Experimental results

LiEu4(BN2)3 (Im-3m, Z = 2, X-ray diffraction) by measurement -> cell volume V 409.3 Å³
CuRh2S4 (spinel, Fd-3m, 56 atoms per cell) by measurement -> cell volume V 938.3 Å³
HoNi4B (P6/mmm, 12 atoms per cell, polycrystal, 300 K, powder X-ray diffraction) by measurement -> cell volume V 148.5 Å³
KVP2O7 (P21/c, 44 atoms per cell, diffraction) by measurement -> cell volume V 581.3 Å³
Nb3Se4 (P63/m, Z = 2, diffraction) by measurement -> cell volume V 300.7 Å³
ThOF2 (DO6, P63/mmc, 8 atoms per cell, small cell, a smaller by sqrt(3)) by measurement -> cell volume V 103.7 Å³
NbCl5 (C2/m, 72 atoms per cell, diffraction) by measurement -> cell volume V 1929 Å³
FeF3 (P321, 12 atoms per cell, diffraction) by measurement -> cell volume V 156 Å³
TiH16C6N2OF6 (P-1, Z = 2, 293 K, diffraction) by measurement -> cell volume V 551.6 Å³
Ca2MgP2H4O10 (P-1, 19 atoms per cell, diffraction) by measurement -> cell volume V 185.7 Å³
MnSbSe2I (C2/m, Z = 4, 153 K, diffraction) by measurement -> cell volume V 543.1 Å³
LaAl2BOs2 (P4/mmm, Z = 1, single crystal) by measurement -> cell volume V 99.74 Å³